Computed values

We ran r2SCAN+rVV10 on C12H13NO (space group P21, no. 4) and found that its NN H–N separation is 1.01 angstrom, its NN C–H separation is 1.08 angstrom, its NN C–O separation is 1.24 angstrom, its shortest C–C distance is 1.36 angstrom and its NN C–N separation is 1.37 angstrom.
When Na2LiNp3Se6 (space group C2/m, no. 12) is calculated with r2SCAN+rVV10, the Np 6d orbital occupancy per atom is 1.9, the Np 5f orbital occupancy per atom is 4.2, the centre of gravity of the occupied Np 5f states with respect to the top of the valence band is -0.68 eV, the Se 4p orbital occupancy per atom is 4.7 and the centre of gravity of the occupied Se 4p states with respect to the top of the valence band is -2.98 eV.
We ran DFT (r2SCAN) on antiperovskite Sc3SnC and found that its relative volume increase due to zero-point motion is 0.54 % of volume, its mean atomic volume V_at (T = 300 K) is 18.69 A^3/atom, its mass density at room temperature is 4.72 g/cc, its static bulk modulus is 107 GPa, its bulk modulus B at 0 K is 105 GPa and its bulk modulus B at room temperature is 104 GPa.
When NbO2Br (space group Pnma, no. 62) is calculated with r2SCAN+rVV10, the E_hull is 0.0 meV atom⁻¹, the cohesive energy of the solid is 5.86 eV/atom and the ρ is 4.91 g/cc.
When zircon-type ScVO4 is calculated with revTPSS (remark: doubtful: it includes the strain energy of another functional's geometry), the ΔH_f is -2.81 eV/atom.
We ran DFT (r2SCAN) on Mo3Cr3C (space group Fd-3m, no. 227) and found that its Mo 4d orbital occupancy per atom is 5.1, its DOS-weighted average of E − E_F over occupied Mo 4d states is -2.89 eV, its Cr 3d orbital occupancy per atom is 5.1, its DOS-weighted average of E − E_F over occupied Cr 3d states is -2.18 eV, its C 2p orbital occupancy per atom is 3.2 and its DOS-weighted average of E − E_F over occupied C 2p states is -4.99 eV.
When Rb3Tl3PbCl8 (space group R-3m, no. 166) is calculated with r2SCAN+rVV10, the hole effective mass in the ab plane is 12 m_e and the m*_h,∥c is 8.3 m_e.
We ran DFT (r2SCAN) on ZrAu3 (space group Pmmn, no. 59) and found that its ε_1 at 633 nm is 1.0 and its imaginary part of the dielectric function at 633 nm is 18.
We ran DFT (r2SCAN) on CrB-type ScGa and found that its ρ is 4.78 g/cc, its energy above the convex hull of competing phases is -35 meV atom⁻¹, its cohesive energy of the solid is 4.12 eV/atom and its Fermi-level density of states is 0.65 per eV per atom.
We ran r2SCAN with HSE06 band edges on a Li-for-Ca substitution in SrCa3Ge2 (space group Pmc21, no. 26) (2b site (0.5, 0.18, 0.67), under growth conditions most favorable to the defect) and found that its defect formation enthalpy with the Fermi energy at midgap is 0.18 eV.
When V2CrB6 (space group P6/mmm, no. 191) is calculated with DFT (r2SCAN), the bulk modulus B is 272 GPa.
We ran r2SCAN+rVV10 on TaSe3 (space group P21/m) and found that its vibrational free energy F_vib at T = 50 K is 29 meV atom⁻¹, its vibrational free energy F_vib at T = 100 K is 25 meV atom⁻¹, its vibrational free energy F_vib at T = 200 K is 6 meV atom⁻¹, its vibrational free energy F_vib at T = 298 K is -25 meV atom⁻¹, its vibrational free energy F_vib at T = 600 K is -161 meV atom⁻¹ and its vibrational free energy F_vib at T = 1000 K is -401 meV atom⁻¹.
When C12H14CdI2N2 (space group C2/c, no. 15) is calculated with r2SCAN+rVV10, the average Bader volume per N atom is 12.9 Å³, the average Bader volume per H atom is 6.1 Å³, the average Bader volume per Cd atom is 19.6 Å³, the average Bader volume per C atom is 11.0 Å³ and the average Bader volume per I atom is 52.2 Å³.
We ran r2SCAN0 on ErFeO3 (space group Pnma, no. 62) (remark: 4f moments left out) and found that its m_spin(Fe) is 4.05 μ_B. Experimentally, it has an ordered moment of 4.62 μB (orthorhombic perovskite, powder, for Fe, neutron diffraction).
When Ti4Nb2Ge3C3 (space group C2/c, no. 15) is calculated with DFT (r2SCAN), the Ge 4p orbital occupancy per atom is 2.8, the DOS-weighted average of E − E_F over occupied Ge 4p states is -3.37 eV, the C 2p orbital occupancy per atom is 3.3 and the DOS-weighted average of E − E_F over occupied C 2p states is -4.09 eV.
We ran optB88-vdW on half-Heusler HoNiSb and found that its a-axis length is 6.321 angstrom. As measured, it has a = 6.29 Å (diffraction).
When Na2Ni2B12O21 (space group C2/c, no. 15) is calculated with hybrid DFT (HSE06), the maximum absolute local magnetic moment on Ni (atomic-sphere integration) is 1.72 μ_B.
We ran r2SCAN with HSE06 band edges on a Cl-for-O substitution in SnGe3O8 (space group Immm, no. 71) (4j position, fractional coordinates 0.5, 0, 0.31, at the defect's most favourable allowed chemical potentials) (remark: further charges may be stable) and found that its defect formation energy of the 0 charge state for E_F at the valence band edge is 3.27 eV.
When Ca2MnAs2 (space group Cmc21, no. 36) is calculated with DFT (r2SCAN), the max. phonon frequency is 264 cm-1, the highest long-wavelength LO phonon frequency ω_LO is 264 cm-1, the average phonon frequency is 159 cm-1, the Debye temp. (from avg. phonon frequency) is 304 K, the largest frequency gap in the phonon band structure is 0 cm-1 and the zero-point vibrational energy is 29.5 meV atom⁻¹.
We ran DFT (r2SCAN) on CaNiSi3 (space group I4mm, no. 107) and found that its Ni 3d orbital occupancy per atom is 8.9, its DOS-weighted average of E − E_F over occupied Ni 3d states is -2.81 eV, its Si 3p orbital occupancy per atom is 3.0 and its DOS-weighted average of E − E_F over occupied Si 3p states is -4.05 eV.
We ran DFT (r2SCAN) on Cs2Cu3ZnF12 (space group R-3m, no. 166) and found that its J_s is 0.067 T and its DOS spin polarization at E_F is 51 %.
We ran DFT (r2SCAN) on MgIr2Zn (space group C2/m, no. 12) and found that its Ir 5d orbital occupancy per atom is 8.3, its DOS-weighted average of E − E_F over occupied Ir 5d states is -2.85 eV, its Zn 3d orbital occupancy per atom is 10 and its DOS-weighted average of E − E_F over occupied Zn 3d states is -7.62 eV.
When In2TeS2 (space group I41md) is calculated with r2SCAN and r2SCAN+rVV10 (remark: signs depend on the cell's orientation), the r33 (ionic) is -0.46 pm/V, the r51 (ionic) is -1.18 pm/V and the r13 (ionic) is -0.04 pm/V.
We ran r2SCAN+rVV10 on C15H19AgBrN3O (space group P-1) and found that its E_hull is 200 meV atom⁻¹, its cohesive energy of the solid is 4.65 eV/atom and its ρ is 1.92 g/cc.